First-principles data

Within r²SCAN, KLi₂F₃ (potassium lithium fluoride) (I4/mmm) (using the RbLi₂F₃ cell parameters) is found to have a min. optical phonon freq. at Γ (imag. as negative) of 86.92 cm^-1, an average high-frequency dielectric constant of 1.952, a mean long-wavelength refractive index of 1.397 and a Δn (ne − no) of 0.000. intermetallic PtNi₂Pb (I-4m2) was studied in PBEsol, where its min. optical phonon freq. at Γ (imag. as negative) equals 120.9 cm^-1. Within rVV10, HfVS₂Se₂ (P-3m1) is found to have a min. optical phonon freq. at Γ (imag. as negative) of 26.05 cm^-1. In experiments on TiO2 (P42/mnm), the electronic permittivity is 6.34 (average over crystal directions). In experiments on TiO2 (phase not stated), the refractive index is 2.58. Within PBEsol, ramsdellite TiO2 (Pnma) is found to have a min. optical phonon freq. at Γ (imag. as negative) of 50.49 cm^-1, an average high-frequency dielectric constant of 6.320 and a mean long-wavelength refractive index of 2.514. ilmenite-type nickel titanate (+3% [1-100] uniaxial strain) was studied in PET-OMat-S (machine-learned potential) (remark: not the ground state), where its min. optical phonon freq. at Γ (imag. as negative) equals 177.2 cm^-1. Within HISS, Ba₃Mg₃Sb₂AsH₃ (R3) is found to have a min. optical phonon freq. at Γ (imag. as negative) of 67.92 cm^-1. InAl₂N₃ (indium aluminum nitride) (Imm2) ((001) plane strained biaxially by +2.4%) was studied in r²SCAN, where its min. optical phonon freq. at Γ (imag. as negative) equals 178.1 cm^-1, its average lattice thermal conductivity at 300 K equals 72.98 W m⁻¹ K⁻¹ and its orientation-averaged phonon thermal conductivity at 300 K for isotopically pure material equals 73.30 W m⁻¹ K⁻¹. Within r2SCAN+D3(BJ), KrF₃ (P2₁/c) is found to have a min. optical phonon freq. at Γ (imag. as negative) of 33.06 cm^-1. RuPt (P4/mmm) (+2.25% shear strain between [100] and [001]) was studied in HSE06, where its min. optical phonon freq. at Γ (imag. as negative) equals 158.5 cm^-1. HfVN₂ (hafnium vanadium nitride) (P-6) was studied in PBEsol, where its min. optical phonon freq. at Γ (imag. as negative) equals 135.4 cm^-1, its ab-plane electron-phonon resistivity at 300 K equals 40.81 micro-ohm cm, its phonon-limited electrical resistivity ρc at 300 K equals 70.14 micro-ohm cm, its e-ph coupling constant equals 0.399 and its electronic mean free path at T = 300 K equals 2.929 nm. Within r²SCAN, intermetallic CuAl₄ (R-3m) is found to have a min. optical phonon freq. at Γ (imag. as negative) of 97.28 cm^-1. ScWF6 (Fm-3m) was studied in PBEsol, where its min. optical phonon freq. at Γ (imag. as negative) equals 64.05 cm^-1. Within PET-MAD-S 1.6 (machine-learned potential), Ca₂FeCo₃Si₂P₂ (C2) (under biaxial strain of +2.4% in the (001) plane, other dimensions fixed) is found to have a min. optical phonon freq. at Γ (imag. as negative) of 157.0 cm^-1. Within MACE-MPA-0 (machine-learned potential), intermetallic Mg₂ScAg (F-43m) is found to have a min. optical phonon freq. at Γ (imag. as negative) of 100.4 cm^-1. Within PET-OMAD-S (machine-learned potential), intermetallic TiRhCu₄ (F-43m) is found to have a min. optical phonon freq. at Γ (imag. as negative) of 86.24 cm^-1. ScIn₂AlN₄ (scandium indium aluminum nitride) (P2/m) was studied in MACE-MPA-0 (machine-learned potential), where its min. optical phonon freq. at Γ (imag. as negative) equals 103.3 cm^-1.